First-principles data

[HSE06 hybrid DFT] Pt3Au2Cu in P-3m1: V/N = 15.4 Å³ per atom
[r2SCAN+D3(BJ)] rhombohedral H4SnNCl3 in R3, at 4.5 GPa: V/N = 16.4 Å³ per atom
[GGA-PBEsol] hexagonal Fe6AlGe in P-6m2, no spin: V/N = 10.7 Å³ per atom
[revTPSS] tetragonal Cr2Mn3Al in P4/mmm, -1.5% biaxial strain in the (001) plane: V/N = 10.8 Å³ per atom
[r2SCAN meta-GGA] triclinic Sr4Y4(P2Se6)Se8 in P-1: V/N = 32.4 Å³ per atom
[HSE06+D3] SOF2 in P21: V/N = 16.9 Å³ per atom
[r2SCAN meta-GGA] orthorhombic Ta2Ni3Rh3 in Pmmm: V/N = 13.3 Å³ per atom
[optB86b-vdW] cubic Na2S: V/N = 23.1 Å³ per atom [expt.: volume 23.39 Å³/atom (diffraction)]
[r2SCAN+rVV10] rhombohedral Hf2NbMo3 in R-3m: V/N = 18.2 Å³ per atom
[r2SCAN meta-GGA] orthorhombic ZrTaAs in Pnma: V/N = 18.1 Å³ per atom
[r2SCAN meta-GGA] tetragonal TiVCu4In2 in P4/mmm: V/N = 14.9 Å³ per atom
[r2SCAN meta-GGA] Ca2Co4B4ON in Cmmm, +2.4% uniaxial strain along [100]: V/N = 10.4 Å³ per atom
[r2SCAN meta-GGA] W0.238Mo0.762Si2 in I4/mmm, randomly substituted solid solution: V/N = 13.4 Å³ per atom
[r2SCAN meta-GGA] alpha-ZrSi in Pnma: V/N = 17.7 Å³ per atom [expt.: volume 17.41 Å³/atom (diffraction)]
[r2SCAN meta-GGA] tetragonal CuGa2Se4 in I-42m: V/N = 23.4 Å³ per atom
[r2SCAN+U] YU2O6 in Imm2: V/N = 13.1 Å³ per atom
[r2SCAN meta-GGA] Sc2Ir3In in P-3m1: V/N = 16.5 Å³ per atom
[r2SCAN+U] triclinic Mg2CrWO6 in P1: V/N = 10.3 Å³ per atom
[LAK] MgZr2Rh in P4mm, at 3 GPa: V/N = 19.9 Å³ per atom
[r2SCAN meta-GGA] YNi6Zn6 in Immm: V/N = 13.1 Å³ per atom